PBEsol0 gives HfZrO4 in Cmmm a calculated band gap of 6.01 eV. DFT-r2SCAN predicts that BaInPF in R-3m has a calculated band gap of 1.21 eV. PW91 predicts that B2 YZn in Pm-3m has a calculated band gap of 0.00 eV. Experimentally, it has a band gap of 0 eV (a metal, no gap). PBE+D4 gives an ordered Cd0.5Zn0.5O(11-20) slab in P3m1 (film thickness 6.9 Å) a calculated band gap of 0.95 eV. DFT-r2SCAN predicts that Li2Fe5O8 in C2/m has a calculated band gap of 0.00 eV. HSE06+D3 gives lanthanum triiodide in Cmcm a calculated band gap of 2.42 eV. In experiments on it, the band gap is 3.3 eV. vdW-DF-C09 predicts that CdZn2Te3 in I-4m2 has a calculated band gap of 0.93 eV. r2SCAN+rVV10 gives Tl3MoO4(HSeO3)·2H2O in P1 a calculated band gap of 3.52 eV. DFT-HSE06 predicts that sphalerite (zinc(II) sulfide) has a calculated band gap of 3.28 eV. As measured, it has a band gap of 3.6 eV (sphalerite). DFT-HSE06 predicts that LiSr2ScSi2 in Pmc21 has a calculated band gap of 0.82 eV. rev-vdW-DF2 gives a sheet of CrOBr in Pmmn (1 layer) a calculated band gap of 0.51 eV. DFT-HSE06 gives InI in Cmcm a calculated band gap of 1.68 eV. GW (G0W0@PBE) predicts that ordered Hf0.25Ti0.75O2 in C2/m (+0.75% shear deformation between [100] and [010]) (remark: doubtful: differences from other cells or methods may come from unequal k-meshes, smearings or other settings) has a calculated band gap of 3.34 eV. DFT-PBE predicts that antifluorite Na2Se in Fm-3m (+2% biaxial strain in the (110) plane) has a calculated band gap of 1.97 eV. DFT-r2SCAN predicts that NbAlB2 in P-6m2 has a calculated band gap of 0.00 eV. DFT-r2SCAN predicts that Na4MnPtS4 in Ibam has a calculated band gap of 1.49 eV.